DFT results

## BaSr₃Cd₄In₄ (space group Pm)
HSE results
formation energy: -0.5 eV atom⁻¹

## RuCo₃Ni₂ (space group P3m1)
r²SCAN results
lowest optical phonon frequency at Γ (imaginary shown as negative): 74.25 cm⁻¹

## NbRu4Mo5 (space group P4/mmm)
rSCAN results
computed VBM–CBM gap: 0.0 eV

## LaRh2In (space group P4/mmm)
r²SCAN results
color coordinate L*: 75
a* coordinate in CIELAB color space: 2
b*: 8
chroma C*: 8

## NdGaO3 (space group Pm-3m)
DFT-LDA results
density of states N(E) averaged over approximately EF ± 0.2 eV: 1.910 states/eV per atom
DOS spin polarization near EF: 100 %
maximum atom-resolved spin moment: 3.012 μB
observed: NdGaO3 (Pnma): ordered moment = 1.1 μB (for Nd, powder neutron diffraction)

## SrSnSi (space group C2/m)
r²SCAN results
density of electronic states at εF: 0.11 per eV per atom

## V8C3N2 (space group C2/m)
r²SCAN results
NN V–N separation: 1.98 Å
NN V–C separation: 2.00 Å

## Co₅GaAl₄ (space group P4/mmm), (110) slab, 6.0-Å-thick slab
SevenNet-l3i5 (machine-learned potential) results
γ_surf: 1.7 J m⁻²

## CuHg₂AlTe₄ (space group I4̄), temperature: 300, bands: hse06, carriers: electrons, doping: 19
strained cells' stresses (r2SCAN+rVV10) results
input longitudinal modulus for the AMSET calculation: 76 GPa

## Ti₀.₄La₀.₃₄Al₀.₂₆O₁.₇ glass
r2SCAN+rVV10 results
remark: a learned potential made the glass
harmonic specific heat at 500 K: 0.590 J g⁻¹ K⁻¹
harmonic specific heat at 600 K: 0.612 J g⁻¹ K⁻¹

## NbVAu₂ (space group P4/mmm)
optPBE-vdW results
K0: 169 GPa

## cubic GeTe(111) covered by hexagonal Hf(0001)
r2SCAN+rVV10 with HSE06 band edges results
remark: this method failed a lab check: a barrier's change between two metals on one substrate
electron barrier height: -0.0739 eV
hole barrier height: 0.355 eV